Simulation summary

Compound, Symmetry, Theory, Result, expt.
TaThLuO6, #8, r2SCANh, calculated E_gap 4.41 eV, -
Al2MoTi3, #164, PBE, shear modulus G 54 GPa; Young's modulus E 142 GPa, -
Ti2O6Te, #4, HSE06, calculated E_gap 3.71 eV, -
InPd3, #123, LDA, average volume per atom 15.2 Å3/atom, -
Ir4Na3As4, #217, PBEsol, "phonon contribution to the resistivity at room temperature along the best-conducting axis 50.02 μΩ cm; electrical resistivity anisotropy ratio (max/min) 1.00; resistivity due to phonon scattering at 77 K, calculated with Ziman's formula 8.52 μΩ cm; relative temperature coefficient of the electron-phonon resistivity, d(ln ρ)/dT, at room temperature 0.36 % per K; Drude relaxation time at room temperature 12.9 fs; unscreened plasma energy ħω_p calculated with the PBEsol functional 2.76 eV", -
B2 YZn, Pm-3m, PBEsol, average volume per atom 21.8 Å3/atom, volume 22.90 Å³/atom (diffraction)
MnRuSn4, I422, r2SCAN, calculated density 8.71 g/cm3; formation energy ΔEcp relative to the most competing phases 40 meV atom⁻¹; E_coh 3.83 eV per atom; D(EF) 0.44 per eV per atom, -
CsCl-type CoSc, -, r2SCAN, net magnetic moment μ 0.00 μB per atom, -
orthorhombic CaCl2, Pnnm, r2SCAN+rVV10, net magnetic moment μ 0.00 μB per atom, -
Ca2Cs3Br4Cl3, #139, r2SCAN, ε_elec from r2SCAN 2.62, -
Au2Mg2Ba, #139, r2SCAN, phonon contribution to the resistivity at room temperature along the best-conducting axis 12.98 μΩ cm; electrical resistivity anisotropy ratio (max/min) 1.58; Ziman resistivity ρe-ph at T = 77 K (r²SCAN) 3.03 μΩ cm; phonon-limited (1/ρ)(dρ/dT) at room temperature from r2SCAN 0.35 % per K; Drude momentum relaxation time at room temperature calculated with r²SCAN 15.0 fs; ħω_p (r²SCAN) 4.70 eV, -
ThSb2, I4/mmm, r2SCAN+rVV10, calculated density 8.95 g/cm3; formation energy ΔEcp relative to the most competing phases 29 meV atom⁻¹; E_coh 4.88 eV per atom; D(EF) 0.37 per eV per atom, -